Calculated properties

pectolite (NaCa2Si3O8(OH)), Mg replacing Na, defect formation energy minimized over growth conditions
functional: r²SCAN with HSE06 band edges
remark: further charges may be stable
charge-state +1 formation energy (EF at the VB maximum): -1.82 eV
charge-state -1 formation energy (EF at the VB maximum): 10.40 eV

Ti6Ge5 (space group Ibam)
functional: r²SCAN
mean Bader atomic volume of titanium: 11.1 Å^3
mean Bader atomic volume of germanium: 21.6 Å^3

Hf2CuAl (space group P4/mmm)
functional: r²SCAN
Hf-5d N(EF) per eV per Hf atom: 0.97
Cu-3d N(EF) per eV per Cu atom: 0.11
Al-3p N(EF) per eV per Al atom: 0.16

Y3RuIn (space group Fmmm)
functional: r²SCAN
Vzz at the Ru nucleus: -9.33 ×10²¹ V/m²
ηQ(Ru): 0.70
Ru quadrupolar coupling constant CQ (absolute value): 104 MHz
maximum ruthenium nuclear quadrupole resonance (NQR) frequency: 28.9 MHz
Vzz at the In nucleus: 2.06 ×10²¹ V/m²
ηQ(In): 0.36

BaCa2As2 (space group P-3m1), p-type conduction
functional: r²SCAN + SOC
Seebeck coefficient at 300 K and a carrier concentration of 1e+18 cm⁻³: 669 uV/K
Seebeck coefficient at 300 K and a carrier concentration of 1e+19 cm⁻³: 473 uV/K
Seebeck coefficient at 300 K and a carrier concentration of 1e+20 cm⁻³: 291 uV/K
Seebeck coefficient at 300 K and a carrier concentration of 1e+21 cm⁻³: 155 uV/K

Co2Zn3Si (space group Fd-3m)
functional: r²SCAN
Co–Si nearest-neighbor distance: 2.29 Å
Co–Zn nearest-neighbor distance: 2.48 Å

Ca3CdBr6Cl2 (space group C2/m)
functional: r²SCAN+rVV10
mean Bader atomic volume of calcium: 13.6 Å^3
mean Bader atomic volume of cadmium: 16.9 Å^3
mean Bader atomic volume of bromine: 38.4 Å^3
mean Bader atomic volume of chlorine: 34.8 Å^3

Na3AcBi2S6 (space group C2/m)
functional: r²SCAN+rVV10
calculated band gap: 2.70 eV

calcium metatantalate (space group Fm-3m)
functional: r²SCAN + SOC
valence-band split-off energy: 0.017 eV
spin splitting ΔEVB: 0.00 meV
valence-band linear Rashba/Dresselhaus spin-splitting coefficient: 0.00 eV Å
spin-orbit split-off energy of the conduction band: 0.41 eV
spin-splitting energy ΔE (CB): 0.00 meV

Ca2ScWO6 (space group P2_1/c)
functional: r²SCAN+U
Curie–Weiss temperature: 13 K

ordered TaSe0.75S1.25 (space group P3m1)
functional: LDA
remark: doubtful: it includes the strain energy of another functional's geometry
E_form: -1.05 eV atom⁻¹

Ti2Zn3Ga3 (space group Pmmm)
functional: r²SCAN
number of 3d electrons per titanium atom in filled states: 3.3
centroid of the occupied Ti 3d PDOS (EF = 0): -1.74 eV
number of 3d electrons per zinc atom in filled states: 9.9
centroid of the occupied Zn 3d PDOS (EF = 0): -7.68 eV
number of 4s electrons per gallium atom in filled states: 1.2
centroid of the occupied Ga 4s PDOS (EF = 0): -6.99 eV

Pt3In2 (space group P63/mmc)
functional: SOGGA
remark: doubtful
density of electronic states g(E) within roughly 0.4 eV on either side of the Fermi level: 0.228 states/eV per atom

CuNbF6 (space group Fm-3m), negative charge carriers (e⁻)
functional: HSE06 + SOC
remark: The electrons are so heavy that they may hop rather than move in bands, which the calculation assumes
(PF/τ)_max (300 K): 8.5 ×10¹⁰ W/(m K² s)
(PF/τ)_max (600 K): 5.7 ×10¹⁰ W/(m K² s)
(PF/τ)_max (900 K): 4.1 ×10¹⁰ W/(m K² s)

YSiO2N (space group Cmcm)
functional: r²SCAN
mean atoms-in-molecules (AIM) charge on Y: 2.27 e
mean atoms-in-molecules (AIM) charge on Si: 3.26 e
mean atoms-in-molecules (AIM) charge on O: -1.61 e
mean atoms-in-molecules (AIM) charge on N: -2.31 e

tetragonal scheelite bismuth orthovanadate, N replacing O
functional: r²SCAN with HSE06 band edges
triple donor level (3+/2+) above Ev: 0.98 eV
triple donor level (3+/2+) below Ec: 2.31 eV

Pb2Cu2ZnO2S2 (space group I4/mmm)
functional: HSE
calculated min. direct gap: 1.749 eV

La4Ag (space group I4/m)
functional: r²SCAN
magnetic moment per atom: 0.00 Bohr magnetons per atom

BaPtAl4 (space group Pmma)
functional: r²SCAN
Vzz at the Ba nucleus: -6.52 ×10²¹ V/m²
ηQ(Ba): 0.87
Ba quadrupolar coupling constant CQ (absolute value): 37.2 MHz
maximum barium nuclear quadrupole resonance (NQR) frequency: 20.8 MHz

HfZr2Ir2PdAl3 (space group Amm2)
functional: r²SCAN
mean Bader atomic volume of hafnium: 13.5 Å^3
mean Bader atomic volume of zirconium: 13.6 Å^3
mean Bader atomic volume of iridium: 29.3 Å^3
mean Bader atomic volume of palladium: 28.7 Å^3
mean Bader atomic volume of aluminum: 9.2 Å^3

Li3BN2 (space group P21/c)
functional: r²SCAN
E_form: -0.96 eV atom⁻¹
expt.: Li3BN2 (P42/mnm): formation enthalpy = -534.5 kJ/mol (high-temperature oxide melt drop solution calorimetry)

SmNiB3C (space group I-42m)
functional: r²SCAN
300 K resistivity of 8-nm-wide square nanowires calculated with the r²SCAN functional: 53.9 μΩ-cm

FrPH (space group P1)
functional: r²SCAN+rVV10 shifted to the HSE06 gap
refractive index at 589 nm at 34° to the c axis: 1.98
RI at 589 nm (vibration direction 12° from a): 2.00
n(589 nm) at 46° from the b axis: 2.19

Rb4RhO5 (space group I4)
functional: HSE
calculated Eg^dir: 2.12 eV